First-principles data

Task: estimate the DFT-HSE06 result for monoclinic SrC2 in #12.
Answer: calculated smallest valence-to-conduction band separation at the same k-point 3.99 eV and calculated band gap with SOC 3.71 eV

Q: What does DFT-HSE06 give for ScInSe3 in R3m?
A: The calculated smallest valence-to-conduction band separation at the same k-point is 1.68 eV, the calculated band gap with SOC is 1.53 eV, the density is 4.75 g cm⁻³ and the decomposition energy (negative if stable) is 22 meV atom⁻¹.

Task: estimate the r²SCAN+U result for rhombohedral Gd2MgCoO6 in #148.
Answer: calculated smallest valence-to-conduction band separation at the same k-point 1.80 eV

Task: estimate the DFT-r2SCAN result for orthorhombic CaAl2S4 in #66.
Answer: calculated smallest valence-to-conduction band separation at the same k-point 4.16 eV
When CaAl2S4 (Fddd) is measured, the optical gap is 4.83 eV (at 13 K, by optical absorption, on a single crystal).

Task: estimate the BLYP result for cubic double perovskite Sr2AlNbO6.
Answer: calculated smallest valence-to-conduction band separation at the same k-point 2.99 eV

Task: estimate the DFT-HSE06 result for triclinic Bi2Sb2C3H6Te5Cl2 in #1.
Answer: calculated smallest valence-to-conduction band separation at the same k-point 0.91 eV

Task: estimate the DFT-r2SCAN result for hexagonal SiC in #186.
Answer: calculated smallest valence-to-conduction band separation at the same k-point 3.50 eV
When SiC (3C, F-43m) is measured, the smallest direct gap is 6.0 eV (298 K).

Q: What does DFT-HSE06 give for spinel CdFe2O4 in Fd-3m?
A: The calculated smallest valence-to-conduction band separation at the same k-point is 3.45 eV.
In experiments on CdFe2O4 (alloy, Fd-3m), the smallest direct gap is 2.1 eV (film, 130 nm, optical absorption).

Task: estimate the DFT-HSE06 result for monoclinic Mg2Zn5O7 in #9.
Answer: calculated smallest valence-to-conduction band separation at the same k-point 3.15 eV, density 4.86 g cm⁻³ and decomposition energy (negative if stable) 23 meV atom⁻¹

Q: What does DFT-HSE06 give for monoclinic C2H6Cd in #14?
A: The calculated smallest valence-to-conduction band separation at the same k-point is 4.79 eV and the calculated band gap with SOC is 4.77 eV.

Task: estimate the DFT-HSE06 result for monoclinic Rb3TlNp2Se6 in #12.
Answer: calculated smallest valence-to-conduction band separation at the same k-point 1.44 eV

Task: estimate the r²SCAN+rVV10 result for triclinic C22H40N14S4 in #2.
Answer: calculated smallest valence-to-conduction band separation at the same k-point 2.92 eV